DFT results

PBEsol predicts that a neutral In-on-Ga antisite (site 4 of 4) in InGa2N3 (P3m1) (36-atom cell, from the pure elements) has a defect formation energy of 1.13 eV. r2SCAN+U predicts that CsKCoO3 (P21/m) has a volume of 20.0 Å³/atom. r2SCAN+rVV10 predicts that GeC4F3 (P1) has a calculated band gap of 0.00 eV. r2SCAN+rVV10 predicts that BaAl2Te4 (P4/nbm) has an energy of formation of -1.06 eV/atom. PBEsol predicts that ordered Mg0.5Zn0.5Se (P3m1) has a lowest optical phonon at the zone centre (negative if imaginary) of 50.12 cm⁻¹, a mean electronic relative permittivity of 6.023 and a long-wavelength refractive index (mean over directions) of 2.454. PBEsol predicts that B4 ZnO has a mean electron mass of 0.13 m_e. When it is measured, the electron mass is 0.24 mₑ. r2SCAN+U predicts that corundum-type V2O3 has a density of 4.90 g/cm³ and an energy above competing phases of -37 meV/atom. When V2O3 (R-3c) is measured, the density is 4.87 g/cm³ (corundum, given as specific gravity). r2SCAN+U predicts that Ba5Mn2O9 (Imm2) has an energy of formation of -2.61 eV/atom. HSE06, of the electrons alone, at long wavelengths predicts that Ac(HF2)3 (Pm-3) has a birefringence of 0.000 and a refractive index of 1.490. optB88-vdW gives body-centered cubic V ((110) biaxial strain, ε = +1.5%) a volume of 13.4 Å³/atom. As measured, unstrained V (Im-3m) has a volume of 13.83 Å³/atom (diffraction). PBE gives body-centered cubic Li an elastic constant C44 of 10.85 GPa and a Poisson's ratio (Hill average) of 0.358. Experiment gives it a C44 of 9.6 GPa (single crystal) and a Poisson's ratio of 0.36 (bcc, polycrystal, derived from measured elastic moduli). r2SCAN+U gives Cs2Mn3F8 (P-3m1) (remark: the magnetic order is undecided) a largest atomic moment of 4.29 μB, a magnetisation of 0.21 T and a lead of parallel spins over the best other order of -19.3 meV per magnetic atom. PBEsol predicts that Ag (Fm-3m) has an electron-phonon coupling constant λ of 0.122 and an electrons' mean free path at 300 K of 52.49 nm. When it is measured, the electron–phonon coupling constant is 0.11 (tunnelling). PET-MAD-S 1.6 (machine-learned potential) predicts that Ca3SbCl3 (Pm-3m) has a longitudinal speed of sound in a polycrystal of 4.859 km/s, a transverse speed of sound in a polycrystal of 2.922 km/s and an elastic Debye temperature of 309.6 K. PBEsol+D3 predicts that cristobalite-type BPO4 (I-4) ((100) biaxial strain, ε = +3%) has a hole mass (harmonic mean over directions) of 4.243 m_e, an energy relative to the unstrained cell of 11.89 meV/atom and a mean in-plane stress, positive in tension of 6.170 GPa. r²SCAN gives 3R-CaSi2 (R-3m) a volume of 22.4 Å³/atom. As measured, CaSi2 (P-3m1) has a volume of 22.25 Å³/atom (diffraction). LDA predicts that α-Ti (P63/mmc) (-3.6% biaxial strain in the (0001) plane, other dimensions held) has a resistivity times mean free path, ρλ (along c) of 8.336 10⁻¹⁶ Ω m². PBE+D3(BJ) predicts that a two-dimensional crystal of 1T-SnSe2 (P-3m1) (N = 5 layers) has a cleavage energy of 0.38 J/m2. PET-OMat-S (machine-learned potential) gives hexagonal close-packed Lu a lowest optical phonon at the zone centre (negative if imaginary) of 65.59 cm⁻¹. r²SCAN gives FeCoRuGe (F-43m) a bulk modulus of 224 GPa. PBEsol predicts that ordered Na0.25Li0.75Br (Pm-3m) has a density of 3.489 g/cm³, a mean distance to the nearest neighbour of 2.786 Å, a lattice constant a of 5.572 Å, a mean distance from Na to its 6 nearest neighbours of 2.786 Å and a mean distance from Li to its 6 nearest neighbours of 2.786 Å. r2SCAN+rVV10 gives SrIn2Ta2O7 (I4/mmm) a volume of 15.0 Å³/atom. PBE predicts that Al2SiO5 (C2/c) has a bulk modulus of 227 GPa. When Al2SiO5 (sillimanite, Pnma) is measured, the bulk modulus is 175.1 GPa (single crystal, Voigt average from single-crystal constants, Brillouin scattering). r2SCAN+rVV10 predicts that NaPt2S3 (R-3m) (remark: without LO-TO splitting) has a top optical phonon of 358 cm-1.